DFT results

formula & symmetry & case & method & result & observed \\
\hline
Pd5Ge & C2/m & - & PBEsol+DMFT at 600 K with a fixed double counting & share of the density of states projected onto magnetic ions at the poorer gap edge in dynamical mean-field theory (0 if there is no gap or a wide band sets it) 0.00 % & - \\
Li$_2$EuGeS$_4$ & I$\bar{4}$2m & - & B3LYP & theoretical band-gap energy 2.5 eV & band gap 2.54 eV \\
PON$_3$H$_6$ & P2$_1$/c & - & r²SCAN+rVV10 shifted to the HSE06 gap & long-wavelength refractive index 1.59; high-frequency dielectric constant 2.53; n(589 nm) 1.60; zero-frequency electronic birefringence Δn(0) 0.058; optical anisotropy Δn (589 nm) 0.060; ν$_d$ 69 & - \\
CsZr2(AsO4)3 & R-3c & - & r2SCAN meta-GGA & m$_e$* in the ab plane 7.0 m_e; c-axis electron effective mass 4.3 m_e & - \\
Mg$_3$NiPd$_{12}$B$_2$ & R3m & - & GGA-PBEsol & bulk elastic modulus 167 GPa & - \\
CsF4 & P21/c & - & r2SCAN meta-GGA & E$_{hull}$ 18 meV/atom; cohesion energy 2.10 eV atom⁻¹; calculated density 3.41 g/cc & - \\
Nb$_2$V$_5$BeSiB$_4$(111) surface & P4/mcc & - & r2SCAN meta-GGA & surface energy σ 3.3 J/m² & - \\
Ga$_5$Al$_3$Sb$_4$As$_4$ & Amm2 & +3% strain along the [100] axis, no transverse cell relaxation & SCAN & theoretical min. direct gap 0.187 eV & - \\